Computed values

| formula | symmetry | system | functional | remark | result | expt. |
|---|---|---|---|---|---|---|
| copper indium gallium selenide Cu3In2GaSe6 | C2, no. 5 | point defect v_Cu, site 2a at 0 0 0, in the growth that favours it most | r2SCAN with HSE06 band edges | - | formation energy with Fermi level at valence band top (charge 0) 0.42 eV; formation energy with Fermi level at valence band top (charge -1) 0.46 eV | - |
| yttrium hafnium carbide YHf3C4 | Pm-3m, no. 221 | (211) slab | r2SCAN meta-GGA | - | work function 2.71 eV | - |
| L21 Pd2HfIn | - | - | r2SCAN meta-GGA | - | electron phonon coupling lambda 0.85; three lowest branches share of lambda 67 %; superconducting temperature 3.2 K; superconducting temperature anisotropic 3.4 K; superconducting temperature by McMillan's formula 3.4 K; superconducting temperature by Allen and Dynes formula 3.6 K | electron–phonon coupling constant 0.58 (polycrystal, by McMillan's formula, inverted McMillan formula from Tc and the Debye temperature), superconducting temperature 2.3 K (Heusler, polycrystal, magnetic onset at 2.5 mT, magnetization) |
| Ba2ZnAsSb(010) | P2_1/m, no. 11 | 11.5 Å film | HSE06 hybrid DFT | - | calculated band gap 1.23 eV | - |
| Sc3Cu8Zn intermetallic | R3m, no. 160 | - | r2SCAN meta-GGA | - | nearest neighbours (Cu–Cu) 2.43 Å; nearest neighbours (Sc–Cu) 2.78 Å; nearest neighbours (Cu–Zn) 2.81 Å | - |
| Dy2Zn17 intermetallic | P6_3/mmc, no. 194 | - | r2SCAN meta-GGA | - | electrons per atom (filled shells, Dy 5d) 3.2; band centre from the Fermi level (filled shells, Dy 5d) -2.17 eV; electrons per atom (filled shells, Zn 3d) 10; band centre from the Fermi level (filled shells, Zn 3d) -7.79 eV | - |
| Mo2Si3C5(010) | Imm2, no. 44 | 7.6 Å film | MS1 | - | density of states within about 0.2 eV of the Fermi level 0.282 states/eV per atom | - |
| Ag5Pd3 intermetallic | Amm2, no. 38 | - | r2SCAN meta-GGA | - | calculated band gap 0.00 eV | - |
| CsBe2BO3F2 | R32, no. 155 | - | DFT-LDA | doubtful: it includes the strain energy of another functional's geometry | formation energy -3.07 eV/atom | - |
| Ti2NiPdGe2 | Pm | - | r2SCAN meta-GGA | - | energy above hull 48 meV/atom; cohesive energy 5.01 eV/atom; density 7.01 g/cm³ | - |
| lithium indium oxide LiIn5O8 | F-43m, no. 216 | - | HSE06 hybrid DFT | - | calculated band gap 2.49 eV | - |
| BaNb7O9 | P4/mmm | - | r2SCAN meta-GGA | - | superconducting temperature at other mu star (0.10) 0.16 K; superconducting temperature at other mu star (0.16) 0.00 K | - |
| barium manganese selenide Ba2MnSe3 | Pnma, no. 62 | - | time-dependent r2SCAN | - | main peak of electron energy loss by TDDFT 23.7 eV | - |
| sodium calcium plutonium selenide Na2CaPuSe4 | P2/m, no. 10 | - | HSE06 hybrid DFT | - | calculated least direct gap 1.49 eV | - |
| GaAl4P2As3 | Imm2, no. 44 | - | DFT (PBEsol) | - | volume 21.8 Å³/atom | - |
| lutetium iron silicide Lu2Fe3Si5 | P4/mnc, no. 128 | - | r2SCAN meta-GGA | - | nearest neighbours (Fe–Si) 2.29 Å; nearest neighbours (Lu–Si) 2.70 Å | - |